First-principles data

spinel trinickel tetrasulfide was studied in BLYP, where its spin moment of Ni equals 0.00 μB.

Within r2SCAN+rVV10, Ni3P (trinickel phosphide) (space group I-4) is found to have a spin moment of Ni of 0.00 μB.

Within r2SCAN+U, kagome-staircase nickel orthovanadate is found to have a spin moment of Ni of 1.68 μB. Measurements on it find an ordered moment of 2.4 μB (single crystal, for Ni, 0.1 K, single-crystal neutron diffraction).